Simulation summary

GdLuO3 in #148 | HSE06 hybrid DFT | computed VBM–CBM gap 5.70 eV
hexagonal close-packed lanthanum, biaxial ε∥ = -1.5%, (10-10) plane | GGA-PBE | computed VBM–CBM gap 0.00 eV [experiment: unstrained La (Fm-3m): band gap 0 eV (a metal, no gap)]
calcium imide (CaNH) in #129 | HSE06 hybrid DFT | computed VBM–CBM gap 3.23 eV
cubic lithium bismuthide in #225 | HSE06@PBE | computed VBM–CBM gap 0.82 eV [experiment: band gap 0.7 eV (thermal gap)]